DFT results

Cs2AgSnBr5 (Cmc21) by r2SCAN+rVV10 => volume 36.3 Å³ per atom
IrSiAsP (P21/c) by r2SCAN => volume 16.9 Å³ per atom
YRu4P2 (P42/mnm) by r2SCAN => volume 14.9 Å³ per atom
HfNiGe2 (P4/nmm) by r2SCAN => volume 15.8 Å³ per atom
Ag2Te5 (R-3m) by vdW-DF-cx => volume 26.7 Å³ per atom
Ba3YbRuIrO9 (P63mc) by r2SCAN => volume 14.3 Å³ per atom
alpha-LiMgP by PET-OMat-S (machine-learned potential) => volume 18.0 Å³ per atom
hexagonal trilithium antimonide by PBEsol => volume 19.3 Å³ per atom [experiment: volume 19.88 Å³/atom (diffraction)]
Ti4ZnGa11 (P4mm) by r2SCAN => volume 15.3 Å³ per atom
Na2Li2BaP2 (R-3m) by PBEsol => volume 21.8 Å³ per atom
Pt7ZnBi2P2 (I4/mmm) by r2SCAN => volume 18.7 Å³ per atom
Sr11In3Ga4 (Fm-3m) by r2SCAN => volume 36.4 Å³ per atom
Ca7PbTe8F48 (R3m) by r2SCAN0 => volume 19.1 Å³ per atom
ordered Cd0.25Zn0.25Hg0.5S0.25Te0.75 (Amm2), biaxially strained by -2.4% in the (001) plane by rev-vdW-DF2 => volume 31.7 Å³ per atom
Zr5TaFe4 (P4/mmm) by r2SCAN => volume 17.1 Å³ per atom
Sc2Co3Si5 (C2/c) by r2SCAN => volume 13.6 Å³ per atom
UPS (P4/nmm) by BEEF-vdW => volume 19.6 Å³ per atom [experiment: volume 19.34 Å³/atom (diffraction)]
GaB4N3P2 (R3m) by PBEsol => volume 9.3 Å³ per atom
Pb5Bi17O23(PO4)5 (Cm) by r2SCAN => volume 15.7 Å³ per atom [experiment: volume 15.43 Å³/atom (diffraction)]
UIrAl (P-62m) by LDA => volume 17.8 Å³ per atom
Sc5Zr2NbP8 (R3m) by r2SCAN => volume 18.3 Å³ per atom
wurtzite AlN (P63mc), -0.8% biaxial strain in the (11-20) plane by vdW-DF2 => volume 11.0 Å³ per atom [experiment: unstrained AlN (P63mc): volume 10.43 Å³/atom (diffraction)]
Na3InP2O8 (C2/m) by r2SCAN => volume 11.8 Å³ per atom [experiment: Na3InP2O8 (P21/m): volume 11.85 Å³/atom (diffraction)]
Ru2GeZn (P4/mmm) by PET-OMat-S (machine-learned potential) => volume 13.9 Å³ per atom